| compound | symmetry | case | theory | remark | mean atomic volume [Å^3/atom] | experimental value |
|---|---|---|---|---|---|---|
| rhombohedral potassium cerium dysprosium sulfide K4CeDy3S8 | R-3m | - | r2SCAN+rVV10 | - | 26.0 | - |
| cubic cesium lutetium ruthenium hydride CsLuRuH6 | F-43m | - | r2SCAN+D3(BJ)-ATM | - | 12.3 | - |
| tetragonal Na-Pd compound Na3Pd | I4/mmm | - | DFT-HSE06 | - | 23.6 | - |
| orthorhombic nickel indium germanide Ni5In3Ge2 | Cmcm | - | DFT-r2SCAN | - | 14.7 | - |
| monoclinic Ca-Au-Sn compound Ca3Au4Sn2 | C2/m | - | DFT-r2SCAN | - | 23.6 | - |
| hexagonal Ta2SiC | P63/mmc | - | PET-MAD-S 1.6 (machine-learned potential) | - | 13.7 | - |
| AgBiSnS3 | P21/m | - | r2SCAN+rVV10 | - | 24.3 | - |
| GaTaO4 | P1 | - | DFT-HSE06 | - | 10.8 | - |
| trigonal Y3PTe2 | P-3m1 | - | PET-OMat-S (machine-learned potential) | - | 27.0 | - |
| tetragonal bismuth oxytelluride | I4/mmm | uniaxial [110] strain of -0.5% | DFT-r2SCAN | - | 20.3 | - |
| cubic Ta-Ti-Mn compound TaTiMn4 | F-43m | - | PET-OMat-S (machine-learned potential) | - | 12.9 | - |
| SrCa5S6 | C2/m | - | PET-MAD-S 1.6+D3(BJ) (machine-learned potential) | - | 23.5 | - |
| tetragonal mercury beryllium telluride HgBe4Te5 | I-4m2 | - | DFT-r2SCAN | - | 24.9 | - |
| trigonal TlGeSbBr6 | P312 | - | vdW-DF2 | doubtful: it relaxed to a cell whose proportions differ from the given one's by over 8% | 37.3 | - |
| tetragonal lanthanum indium germanide La3In4Ge | I4/mcm | - | DFT-r2SCAN | - | 28.7 | - |
| LaY4Sc2 | P1 | - | DFT-r2SCAN | - | 31.7 | - |
| β-magnesium arsenide | - | ISPIN = 1 | r2SCAN+rVV10 | - | 21.0 | Mg3As2 (Pn-3m): volume 22.70 Å³/atom (diffraction) |
| orthorhombic yttrium zirconium iridium oxide YZrIrO6 | Pna21 | - | DFT-r2SCAN | - | 12.4 | - |
| trigonal thallium indium sulfide TlInS | P3m1 | - | DFT-HSE06 | - | 29.0 | - |
| monoclinic InSb2S4Cl | C2/m | - | rev-vdW-DF2 | - | 24.2 | volume 24.32 Å³/atom (293 K, diffraction) |
| orthorhombic scandium indium telluride ScInTe3 | Cmc21 | uniaxial [100] strain of -4.5% | MACE-MPA-0+D3(BJ) (machine-learned potential) | - | 31.5 | - |
| LiHSe | Ama2 | - | PET-OMAD-S (machine-learned potential) | doubtful: it relaxed to a cell whose proportions differ from the given one's by over 8% | 17.4 | - |
| orthorhombic SrHgGeSe4 | Ama2 | at p = 3 GPa | r2SCAN+D3(BJ) | - | 25.9 | SrHgGeSe4 (Ama2) at ambient pressure: volume 27.61 Å³/atom (293 K, diffraction) |
| monoclinic Y-Sc-Mg compound Y3ScMg | C2/m | - | DFT-r2SCAN | - | 29.8 | - |
| tetragonal Ba-Pd-Pt-In compound BaPdPtIn2 | P4/nmm | - | DFT-r2SCAN | - | 24.6 | - |
| monoclinic strontium copper rhenium oxide Sr2CuReO6 | C2/m | - | DFT-r2SCAN | - | 12.6 | - |
| rhombohedral lithium lead manganese bromide Li2PbMnBr6 | R3 | - | r2SCAN+U+rVV10 | - | 26.6 | - |
| Mo4InAlC2 | P-6m2 | - | DFT-r2SCAN | - | 13.9 | - |
| orthorhombic Ba5P2O | Pnma | - | r2SCAN+rVV10 | - | 37.3 | - |
| orthorhombic Co-Pd-In compound CoPd4In | Cmmm | - | DFT-r2SCAN | - | 15.2 | - |
| BaYFe4O7 | P21 | - | r2SCAN+U | - | 13.9 | - |
| rhombohedral Ta-W-Mo compound Ta2W4Mo | R-3m | uniaxial [0001] strain of +0.8% | DFT-PBEsol | - | 16.1 | - |